Calculated properties

formula, symmetry, case, functional, remark, net magnetic moment [μB/atom], experiment
Ce2Pt4BeSi3, P-4m2, -, r²SCAN, -, 0.00, -
Cr2Se3, P-31c, -, MS1, -, 1.20, -
MgRuO4, Pnc2, -, r²SCAN, -, 0.00, -
TiMnFeAl, F-43m, -, r²SCAN, -, 1.02, -
TlPdPu2S4, Cmcm, -, r²SCAN, -, 1.13, -
LaCoZn, P-6m2, in the unit cell of LaIrZn, GGA-PBEsol, -, 0.00, -
RbCuMoCl6, C2, -, r2SCAN+U+rVV10, -, 0.00, -
Cu2SiO4, I-42d, -, r2SCAN+U, -, 0.00, -
CuPdO3, Cmmm, -, r2SCANh, -, 0.00, -
B5H9, I4mm, -, r²SCAN, -, 0.00, -
Hf4Ti2Ta6Re3Au4, Cmmm, -, GGA-PBEsol, -, 0.00, -
MgMn3SeSTe2, Pm, in the unit cell of MgCd3SeSTe2, mBJ, -, 1.88, -
La2Sb, I4/mmm, -, r2SCAN+rVV10, -, 0.27, -
(10-10) Ag2Cr2TiSe6 surface, P-31m, film 5.4 angstroms in thickness, GGA-PBEsol, -, 0.24, -
V4Fe, C2/m, -, r²SCAN, -, 0.07, -
CoMnO3, R-3, -, r²SCAN, -, 0.00, "saturation moment per atom = 0.144 μB (ilmenite, extrapolated to 0 K and infinite field)"
ScFe4In, F-43m, -, r²SCAN, -, 1.59, -
Mn2CrO5, P-1, -, r²SCAN, -, 0.50, -
TiMnAs, Pnma, -, r²SCAN, -, 0.69, -
Cs4Zr15C12O6, P-3, -, r2SCAN+rVV10, -, 0.00, -
CoCuAl2, P4/mmm, -, GGA-PBEsol, -, 0.05, -
MnRhIrGa, F-43m, -, r²SCAN, -, 0.00, -
CaPd5Ge2, I4/mmm, -, r²SCAN, -, 0.00, -
Fe3Ni, Immm, in the unit cell of Fe3Pt, GGA-PBEsol, -, 2.18, -
corundum-type V2O3, R-3c, -, r²SCAN, the magnetic order is undecided, 0.00, -
CuF2, C2/m, -, r2SCAN+U, -, 0.00, -
Co, Pm-3n, -, r²SCAN, -, 1.86, "Co (P63/mmc): saturation moment per atom = 1.72 μB (single crystal, Magnetization curves down to 2.4 K)"
Fe2V2O7, C2/m, -, r2SCAN+U, -, 0.00, -
Pa3PuN7, Cmcm, -, r²SCAN, -, 0.00, -
CaCu6O8, Fm-3m, -, r²SCAN, -, 0.13, -
Bi4Ti3O12, Cc, -, r²SCAN, -, 0.00, -
ZnCrF5, P21/c, -, r2SCAN+U, -, 0.43, -